Calculated properties

1. tetragonal TeO2 in P-42_1m: rev-vdW-DF2 formation enthalpy -1.14 eV per atom [experimental value: TeO2 (P43212): formation enthalpy = -322.7 kJ/mol (298.15 K)]
2. Ti4SiC3 MAX phase: PBEsol formation enthalpy -0.92 eV per atom
3. tetragonal Sc2RuPt in P4/mmm: r2SCAN formation enthalpy -1.04 eV per atom
4. hexagonal CdAl5 in P6/mmm: r2SCAN+rVV10 formation enthalpy 0.25 eV per atom
5. ZrOsGe in P-62m: r2SCAN formation enthalpy -0.69 eV per atom
6. MgZn2S2Te in Imm2: PET-OMAD-S (machine-learned potential) formation enthalpy -0.80 eV per atom
7. trigonal Rb3Na2CuF9 in P-3m1: r2SCAN formation enthalpy -2.50 eV per atom
8. tetragonal Ca2Ag3Al5 in P-4m2: r2SCAN formation enthalpy -0.21 eV per atom
9. orthorhombic Pb3CdS4 in Pmmm: r2SCAN+rVV10+SOC formation enthalpy -0.63 eV per atom
10. tetragonal Au2AgZn in P4/mmm: PET-OMAD-S (machine-learned potential) formation enthalpy -0.16 eV per atom
11. trigonal La3NiAl2O9 in P321: r2SCAN+U formation enthalpy -3.29 eV per atom
12. tetragonal Ti4MoTe4 in I4/m: r2SCAN formation enthalpy -0.74 eV per atom
13. orthorhombic Fe3Pd5 in Cmmm: r2SCAN formation enthalpy -0.13 eV per atom
14. Sr2Ge2Si in Cmcm: r2SCAN formation enthalpy -0.56 eV per atom
15. monoclinic IrP2 in P2_1/c: SevenNet-l3i5 (machine-learned potential) formation enthalpy -0.74 eV per atom
16. rhombohedral PdPt2Ag in R-3m: r2SCAN formation enthalpy -0.04 eV per atom
17. A15 Cr3Ir: BEEF-vdW formation enthalpy -0.06 eV per atom
18. Ni8Ga2Sb in C2/m: r2SCAN formation enthalpy -0.18 eV per atom
19. orthorhombic Cu5Al in Cmmm: r2SCAN formation enthalpy -0.13 eV per atom
20. triclinic Mg2In2Bi in P-1: r2SCAN+rVV10 formation enthalpy -0.06 eV per atom
21. orthorhombic TaNbRhCu in Pmmm: r2SCAN formation enthalpy -0.20 eV per atom
22. YZrFe2Ge2C in Cm: r2SCAN formation enthalpy -0.54 eV per atom
23. monoclinic Co(BC4N4)2·2H2O in C2: r2SCAN+rVV10 formation enthalpy -0.06 eV per atom
24. rhombohedral BaLaNO in R3m: MACE-MPA-0 (machine-learned potential) formation enthalpy -1.96 eV per atom